Calculated properties

| compound | space group | system | experiment | theory | remark | result |
|---|---|---|---|---|---|---|
| BaMg2ZnSe4 | No. 63 | - | - | r²SCAN+rVV10 shifted to the HSE06 gap | - | refractive index at 589 nm for light polarized along a 2.57; refractive index along the b axis at 589 nm 2.55; n_c(589 nm) 2.57 |
| Sc2ZrZn8 | No. 71 | - | - | DFT-r2SCAN | - | formation energy from the elements -0.30 eV/atom |
| tetragonal MgF2 | - | F interstitial | - | DFT-HSE06 | - | zero-phonon energy for electron capture at a centre of charge 0 6.37 eV; lattice relaxation energy for electron capture by the 0 charge state 3.23 eV; E_em (radiative e⁻ capture, initial charge 0) 3.14 eV; full width at half maximum of the emission band at 300 K for electron capture at charge 0 1.22 eV |
| tetragonal scheelite BiVO4 | - | Bi interstitial | - | DFT-HSE06 | - | charge-state transition level (+3/+2) referenced to the VBM 2.27 eV; charge-state transition level (+3/+2) under the CBM 1.02 eV; charge-state transition level (+2/+1) referenced to the VBM 3.21 eV; charge-state transition level (+2/+1) under the CBM 0.08 eV |
| La2HfN2Te2 | No. 139 | - | - | DFT-r2SCAN | - | m_e* in the ab plane 0.24 m_e |
| C5H5Cs | No. 62 | - | - | r²SCAN+rVV10 | - | G 4.1 GPa; elastic modulus 11.1 GPa; Poisson coefficient 0.36; mass density 2.45 g cm⁻³; K 12.6 GPa; universal anisotropy index A^U 5.4 |
| PtCrSbO6 | No. 102 | - | - | r²SCAN+U | - | vibrational contribution to the free energy at 50 K 78 meV/atom; vibrational contribution to the free energy at 100 K 77 meV/atom; vibrational contribution to the free energy at 200 K 71 meV/atom; vibrational contribution to the free energy at 298 K 58 meV/atom; vibrational contribution to the free energy at 600 K -16 meV/atom; vibrational contribution to the free energy at 1000 K -167 meV/atom |
| RuCuZnAl | No. 47 | - | - | DFT-r2SCAN | - | V_zz at the Al nucleus 2.38 ×10²¹ V/m²; Al-site field-gradient asymmetry parameter 0.75; unsigned quadrupole coupling constant (QCC) of Al 8.44 MHz; max. NQR freq. (Al) 2.33 MHz |
| UWN4 | No. 123 | - | - | SG4 | - | mean density of states in a window of roughly ±0.2 eV centred on E_F 0.371 states/eV per atom |
| Ca2TiTaO6 | P21/m | - | - | DFT-HSE06 | - | calculated smallest valence-to-conduction band separation at the same k-point 1.77 eV; calculated energy gap including spin-orbit interaction 1.66 eV |
| trigonal Se | - | - | volume 27.10 Å³/atom (diffraction) | DFT-r2SCAN | doubtful: it relaxed to a cell whose proportions differ from the given one's by over 8% | atomic volume 29.3 Å^3/atom |
| Al0.5625In0.4375P–GaAs heterointerface grown on GaAs(001) | - | - | - | HSE06+SOC | - | VBM of the first layer relative to the second layer -0.803 eV; calculated E_g(first layer) 2.177 eV; calculated E_g(second layer) 1.304 eV |
| Ba2CrNpO6 | No. 225 | - | - | r²SCAN+U | - | energy above hull (E_hull) 0.0 meV/atom; mass density 7.67 g cm⁻³; heat of formation with spin-orbit effects included -3.157 eV/atom |
| Fm-3m Pt(110) on Fm-3m Co2MnGe(110) | - | - | - | r²SCAN+rVV10 | - | work of separation (WoS) 4.26 J m-2; shortest distance across the interface 2.51 angstrom; work function difference (film minus the substrate) 0.728 eV |
| BeGeAsP | No. 24 | - | - | DFT-r2SCAN | - | hole Fröhlich mass 0.37 m_e; m_e* (Fröhlich model) 0.37 m_e |
| YSn2S3Cl | No. 8 | - | - | r²SCAN+rVV10 | - | calculated smallest valence-to-conduction band separation at the same k-point 1.30 eV |